Computed values

r2SCAN gives Y2PtGe2 (space group C2/m) a formation energy of -1.1 eV/atom.
HSE06 gives Sc2S2Te (space group Immm) a formation energy of -1.9 eV/atom.
r2SCAN gives CuCd2InS4 (space group I-42m) a formation energy of -0.7 eV/atom.
optB86b-vdW predicts that Cs2SrZn2Se4 (space group C2/m) (remark: doubtful: it includes the strain energy of another functional's geometry) has a formation energy of -1.3 eV/atom.
r2SCAN predicts that Ag2SnTeO6 (space group C2/m) has a formation energy of -1.0 eV/atom.
HSE06+D3 gives Pb24O23Se (space group Amm2) a formation energy of -1.0 eV/atom.
r2SCAN gives Co2PdPt6 (space group C2/m) a formation energy of -0.1 eV/atom.
HSE06 predicts that ZnCd5S4Te2 (space group P1) has a formation energy of -0.7 eV/atom.
r2SCAN gives Na3PaTi2S6 (space group C2/m) a formation energy of -1.7 eV/atom.
r2SCAN gives ordered Mg0.25Zn0.25Cd0.5Te0.75Se0.25 (space group Cm) a formation energy of -0.7 eV/atom.
r2SCAN gives LaGa2Al (space group Ama2) a formation energy of -0.6 eV/atom.
r2SCAN gives Rh2Si (space group Fm-3m) a formation energy of -0.7 eV/atom.
r2SCAN+D3(BJ) gives Ni2CuSe6 (space group C2/m) a formation energy of -0.2 eV/atom.
PBEsol+SOC gives Zr3C2 (space group R-3m) (remark: doubtful: it includes the strain energy of another functional's geometry) a formation energy of -0.8 eV/atom.
r2SCAN+U predicts that LiMn2(P2O7)2 (space group P1) has a formation energy of -2.3 eV/atom.
r2SCAN+rVV10 gives Tl2AcScTe4 (space group P2/m) a formation energy of -1.2 eV/atom.
r2SCAN predicts that ZrFePt2 (space group P4/mmm) has a formation energy of -0.8 eV/atom.
r2SCAN+rVV10 predicts that ordered Rb2Sn0.5Si0.5Te3 (space group P1) has a formation energy of -0.8 eV/atom.
r2SCAN+D3(BJ) gives PI5 (space group P4/nmm) a formation energy of -0.2 eV/atom.
PBEsol predicts that AuPdSb (space group P213) has a formation energy of -0.2 eV/atom.
r2SCAN predicts that Cu5Co7 (space group P3m1) has a formation energy of 0.1 eV/atom.
r2SCAN predicts that Mg2Ni3Ga (space group P63/mmc) has a formation energy of -0.3 eV/atom.
r2SCAN+rVV10 predicts that Ag8GeTe6 (space group Pmn21) has a formation energy of -0.1 eV/atom. Experiment gives Ag8GeTe6 (F-43m) a formation enthalpy of -217.5 kJ/mol (EMF with solid Ag+ electrolyte).
r2SCAN+U predicts that CaCuMgF6 (space group C2/c) has a formation energy of -3.3 eV/atom.
r2SCAN predicts that Rb3GeF7 (space group R-3m) has a formation energy of -3.0 eV/atom.
PET-OMAD-S (machine-learned potential) gives CdGePAs (space group P1) a formation energy of -0.1 eV/atom.
LAK gives Ba4Rh2AgAuN2 (space group I4/mmm) a formation energy of -0.7 eV/atom.
PBEsol gives ordered In0.6Ga0.4As0.2Sb0.8 (space group R3m) a formation energy of -0.1 eV/atom.
r2SCAN+rVV10 gives Fr2SnP2 (space group Ibam) a formation energy of -0.5 eV/atom.
LDA gives V3PtN (space group Pm-3m) a formation energy of -1.0 eV/atom.
PBEsol predicts that CeCoAl4 (space group Cmcm) has a formation energy of -0.5 eV/atom.
PBEsol predicts that Ta3Ru2 (space group R-3m) has a formation energy of 0.2 eV/atom.